Compound & Space group & Case & Method & Remark & Result & experimental value \\
\hline
Li4NbO5 & P-1 & - & HSE06 & - & calculated direct band gap 2.30 eV & - \\
At$_2$Ra & Fm-3m & - & r²SCAN+rVV10 & - & mean Bader atomic volume of radium 34.7 Å³; mean Bader atomic volume of astatine 58.4 Å³ & - \\
Ca$_3$MoN$_4$ & Pmn2$_1$ & - & r2SCAN & - & ΔE$_f$ -1.2 eV atom⁻¹ & - \\
AlCl2I & C2/m & on the lattice of GaCl2I & CAM-B3LYP & - & calculated E$_g$^dir 7.829 eV & - \\
LiMoS2 & P-1 & - & r²SCAN+SOC & The undoped crystal's own electrons and holes change the coefficient by 10 μV/K or more up to 10¹⁹ per cm³ at 900 K, and the second set's often at heavier doping and lower temperature too. Those values hang on the gap, and on giving electrons and holes the same relaxation time. r2SCAN usually makes a gap too narrow. HSE06 gives these bands a gap of 1.59 eV & intrinsic S at T = 600 K (DOS scattering model) -756 uV/K; intrinsic S at T = 900 K (DOS scattering model) -406 uV/K & - \\
Al$_2$Pt$_9$W & P4/mmm & neutral aluminum monovacancy (VAl), Al-rich & r2SCAN & - & E$_f$ (unrelaxed) 2.94 eV; change in net magnetic moment 0.0 Bohr magnetons & - \\
Ag2HgSiSeS3 & Pc & - & DD-r²SCANH with spin-orbit coupling & - & calculated bandgap energy 2.1 eV & - \\
Ba$_3$B$_2$N$_4$ (barium nitridoborate) & P2$_1$2$_1$2$_1$ & hole carriers & r²SCAN+SOC & The holes are so heavy that they may hop rather than move in bands, which the calculation assumes & (PF/τ)_max (300 K) 9.2 ×10¹⁰ W/(m K² s); (PF/τ)_max (600 K) 10 ×10¹⁰ W/(m K² s); (PF/τ)_max (900 K) 9.9 ×10¹⁰ W/(m K² s) & - \\
chalcopyrite magnesium silicon arsenide & - & at 1 GPa & PBEsol & - & calculated E$_g$^dir 1.004 eV & MgSiAs2 (I-42d) at ambient pressure: band gap 1.83 eV \\
BeCdS$_2$ & Pna2$_1$ & lithium dopant on a cadmium site (LiCd), in the growth that favours it most & r²SCAN with HSE06 band edges & further charges may be stable & formation energy (charge +1, Fermi level at VBM) 1.15 eV; formation energy (charge 0, Fermi level at VBM) 1.13 eV; formation energy (charge -1, Fermi level at VBM) 1.58 eV & - \\
rutile SnO2 & P42/mnm & +3% biaxial strain in the (100) plane, other dimensions held & HSE06 & - & calculated E$_g$^dir 2.179 eV; mean in-plane stress σ$_∥$ (positive = tensile) 13.41 GPa & unstrained SnO2 (rutile, P42/mnm): band gap 3.59 eV \\
AlAsCdS & R3m & - & r²SCAN+rVV10 & doubtful: it includes the strain energy of another functional's geometry & ΔE$_f$ -0.7 eV atom⁻¹ & - \\
Cl$_6$KV & R-3 & - & LDA & doubtful & direction-averaged hole mass m$_h$ (harmonic mean) 0.756 mₑ & - \\
BIBO (BIBO) & - & - & r2SCAN & - & elastic stiffness C44 14.3 GPa; elastic stiffness C55 79.8 GPa; elastic stiffness C66 72.7 GPa; elastic stiffness C15 -61.1 GPa; elastic stiffness C25 9.6 GPa; elastic stiffness C35 -59.6 GPa & - \\
C14H10F2O4S2 & P-1 & - & r²SCAN+rVV10 & - & energy offset between the first and second valence bands 0.09 eV & - \\
SrLa3Al8 & P3m1 & - & r2SCAN & - & interband ε$_2$ at 0.5 eV 87; interband ε$_2$ at 0.75 eV 52; interband ε$_2$ at 1 eV 37; interband ε$_2$ at 1.25 eV 32; interband ε$_2$ at 1.5 eV 31; interband ε$_2$ at 2 eV 26 & - \\